Sr2ScCrO6 (space group C2/m) was studied in r2SCAN+U, where its main component Vzz of the EFG tensor at Sr equals 1.21 ×10²¹ V/m², its EFG asymmetry (Sr) equals 0.89, its size of the Sr NMR quadrupolar coupling CQ equals 8.91 MHz, its maximum strontium nuclear quadrupole resonance (NQR) frequency equals 1.38 MHz, its main component Vzz of the EFG tensor at Sc equals 0.95 ×10²¹ V/m² and its EFG asymmetry (Sc) equals 0.38. The (100) surface plane of HfFeRhGa (space group F-43m) (outermost layer HfGa, subsurface FeRh) was studied in r2SCAN meta-GGA, where its work function φ equals 3.74 eV. The point defect F_Se in Ag2BeGeSe4 (space group I-4) (at the chemical potential limit most favorable to the defect) was studied in r2SCAN with HSE06 band edges, where its formation energy at the VBM for charge state +1 equals 1.46 eV, its formation energy at the VBM for charge state 0 equals 1.99 eV and its formation energy at the VBM for charge state -1 equals 2.82 eV. Within HSE06 hybrid DFT, LiAlSe2 (space group I-42d) (keeping the LiGaSe2 lattice) is found to have a computed lowest direct band-gap energy E_dir of 4.003 eV. In the lab, unstrained LiAlSe2 (Pna21) shows a band gap of 3.6 eV (powder, optical band gap). the β-AlInxGa1−xO3 (x = 0.25)/β-(AlxIn1−x)2O3 (x = 0.75) interface, pseudomorphic on β-Ga2O3(010) was studied in a dielectric-dependent hybrid + SOC, where its conduction band offset ΔEc (positive if lower in β-AlIn0.25Ga0.75O3) equals 0.186 eV, its computed band gap of β-AlIn0.25Ga0.75O3 equals 5.73 eV and its computed band gap of β-Al1.5In0.5O3 equals 6.08 eV. W15InB16 (space group C2) was studied in r2SCAN meta-GGA, where its K0 equals 338 GPa. The point defect N_O in BaZrO3 (space group R-3c) was studied in r2SCAN with HSE06 band edges (remark: further charges may be stable), where its no. of unpaired e⁻ (charge +3) equals 2, its no. of unpaired e⁻ (charge +2) equals 1, its no. of unpaired e⁻ (charge 0) equals 1 and its no. of unpaired e⁻ (charge -1) equals 0.00. BSeCl (space group C2/m) was studied in r2SCAN+rVV10 shifted to the HSE06 gap, where its refractive index approximately perpendicular to (001) at a wavelength of 589 nm equals 1.82, its index of refraction at 589 nm along a principal axis tilted 7° from a equals 2.11 and its index of refraction along b at a wavelength of 589 nm equals 2.64. Within r2SCAN meta-GGA, BiZrO4 (space group P-1) (300 K) is found to have a median free path ℓ of the phonons that carry heat of 20 nm, a median vg of heat-carrying phonons of 2.4 km s⁻¹ and a thermal-conductivity-weighted median phonon lifetime of 8.0 ps. Within r2SCAN meta-GGA, the (110) surface plane of LaSn2 (space group Cmmm) (outermost layer Sn, subsurface Sn and La) is found to have a work function φ of 4.17 eV. Zr2VGe2 (space group P4/mbm) was studied in r2SCAN meta-GGA, where its main component Vzz of the EFG tensor at Zr equals 1.93 ×10²¹ V/m², its EFG asymmetry (Zr) equals 0.36, its size of the Zr NMR quadrupolar coupling CQ equals 8.20 MHz, its maximum zirconium nuclear quadrupole resonance (NQR) frequency equals 2.40 MHz, its main component Vzz of the EFG tensor at V equals -0.57 ×10²¹ V/m² and its EFG asymmetry (V) equals 0.83. The point defect F_Se in Cd4SeS3 (space group Pmn21) was studied in HSE06 hybrid DFT, where its (1+/0) defect level above the top of the valence band equals 2.02 eV and its (1+/0) defect level below the bottom of the conduction band equals 0.03 eV. La2PtCu3As4 (space group P-4m2) was studied in r2SCAN meta-GGA, where its main component Vzz of the EFG tensor at La equals 2.20 ×10²¹ V/m², its EFG asymmetry (La) equals 0.33, its size of the La NMR quadrupolar coupling CQ equals 11.0 MHz and its maximum lanthanum nuclear quadrupole resonance (NQR) frequency equals 2.32 MHz. Y5CTe4 (space group I4) was studied in r2SCAN+rVV10, where its Drude plasma frequency equals 3.30 eV, its vF,rms equals 4.19 ×10⁵ m/s, its ρ0 × λ equals 20.3 ×10⁻¹⁶ Ω m², its ωp,min equals 2.98 eV, its maximum plasma frequency equals 3.87 eV and its figure of merit ρλ along the optimal transport axis equals 17.2 ×10⁻¹⁶ Ω m². Tb3Co11B4 (space group P6/mmm) was studied in r2SCAN meta-GGA, where its main component Vzz of the EFG tensor at B equals -0.25 ×10²¹ V/m², its EFG asymmetry (B) equals 0.00, its size of the B NMR quadrupolar coupling CQ equals 0.244 MHz and its maximum boron nuclear quadrupole resonance (NQR) frequency equals 0.122 MHz. Sr2PtIrO6 (space group C2/m) was studied in HSE06 hybrid DFT, where its computed smallest direct gap equals 1.20 eV. LaBi3S6 (space group P21/m) was studied in r2SCAN+rVV10, where its total magnetic moment per atom equals 0.00 μB per atom. Hg5TeS4 (space group P3m1) was studied in r2SCAN+rVV10, where its formation enthalpy equals -0.16 eV per atom. Ta2Mn21C6 (space group Fmm2) was studied in r2SCAN meta-GGA, where its magnitude of ms(Ta) with SOC equals 0.48 Bohr magnetons and its total spin mag. moment incl. SO coupling equals 28.14 μB per formula unit. Within r2SCAN+D3(BJ), Hf2TaSe4Te2 (space group P3m1) (-1% uniaxial strain along [1-100]) is found to have a min. optical phonon freq. at Γ (imag. as negative) of 17.66 cm-1. Within r2SCAN meta-GGA, FeNiRh2 (space group I-4m2) is found to have a volume of 12.8 Å3/atom. Within r2SCAN meta-GGA, SrHgF6 (space group R-3m) is found to have a formation enthalpy of -2.20 eV per atom. C12H14FeN4O6 (space group P-1) was studied in r2SCAN+rVV10, where its elastic stiffness constant C44 equals 11.1 GPa, its elastic stiffness constant C55 equals 21.1 GPa, its elastic stiffness constant C66 equals 9.9 GPa, its elastic stiffness constant C14 equals 10.4 GPa, its elastic stiffness constant C15 equals -17.0 GPa and its elastic stiffness constant C16 equals -12.1 GPa. Holes in Na3H5Se4O16 (space group P-1) was studied in HSE06 + SOC (remark: The holes are so heavy that they may hop rather than move in bands, which the calculation assumes), where its thermopower S with 1e+18 carriers/cm³ at 900 K equals 883 μV/K, its thermopower S with 1e+19 carriers/cm³ at 900 K equals 685 μV/K, its thermopower S with 1e+20 carriers/cm³ at 900 K equals 486 μV/K and its thermopower S with 1e+21 carriers/cm³ at 900 K equals 288 μV/K. BaW24Al4Ge2B24 (space group P-42m) was studied in r2SCAN meta-GGA, where its volume equals 11.7 Å3/atom. Y2RuPtC (space group P4/mmm) was studied in r2SCAN meta-GGA, where its electronic density of states at the Fermi level N(EF) equals 0.43 per eV per atom. NbAu2(10-10) deposited on BaSiO3(001) was studied in r2SCAN+rVV10 (remark: this method failed a lab check: work of separation), where its work of separation equals 1.99 J/m^2. Interstitial H in YB3O6 (space group Ibam) was studied in the study of a defect (r2SCAN, against HSE06's band edges), where its defect formation energy for a midgap Fermi level, minimized over the allowed atomic chemical potentials equals 1.94 eV. Ca2AgUS5 (space group Cmc21) was studied in r2SCAN shifted to the HSE06 gap, where its refractive index n (λ → ∞) equals 2.49, its high-frequency relative permittivity equals 6.18, its real part of the complex refractive index at 589 nm equals 2.78, its birefringence Δn at long wavelengths equals 0.227, its birefringence at 589 nm equals 0.426 and its optical absorption edge at 1 μm⁻¹ (direct transitions only) equals 2.02 eV. Within r2SCAN meta-GGA, Ca4PNBr2 (space group P2/m) is found to have a Ca–N nearest-neighbor distance of 2.47 Å, a Ca–P nearest-neighbor distance of 2.74 Å and a Ca–Br nearest-neighbor distance of 3.07 Å. Within r2SCAN+rVV10 shifted to the HSE06 gap, BaCa2MnSe4 (space group Cmcm) is found to have an index of refraction along a at a wavelength of 589 nm of 2.44, an index of refraction along b at a wavelength of 589 nm of 2.42 and a c-axis refractive index at 589 nm of 2.41. Within r2SCAN+rVV10, Sb3SeCl7 (space group Cm) is found to have a centroid of the occupied Cl 3p PDOS (E_VBM = 0) of -2.53 eV.